Calculated properties

Crystal; Symmetry; Functional; Atomic volume [Å³/atom]; lab value
orthorhombic CuFe2Sc6; Immm; r²SCAN; 20; -
tetragonal AgVSi2; P4/mmm; GGA-PBEsol; 14; -
rhombohedral Al3GaBAs5; R3m; PET-MAD-S 1.6 (machine-learned potential); 21; -
cubic CsPbF3; Pm-3m; PBEsol+D3; 22; volume = 21.77 Å³/atom (diffraction)
trigonal PaCrPbO6; P312; r²SCAN; 13; -
monoclinic ZrHf2ScN4; P2/m; r²SCAN; 12; -
tetragonal Cu2ScLuO2Te2; P4mm; r²SCAN; 17; -
FrAu3S2; P-3m1; GGA-PBEsol; 29; -
trigonal calcium selenogallate; P-3m1; r²SCAN+rVV10; 26; CaGa2Se4 (Fddd): volume = 25.00 Å³/atom (diffraction)
tetragonal Cu3LaSr2O6; P4/mmm; r²SCAN+U; 14; -
orthorhombic SnZrSe4; Imm2; r²SCAN+rVV10; 27; -
hexagonal Ti3AuN2; P63/mmc; r²SCAN; 12; -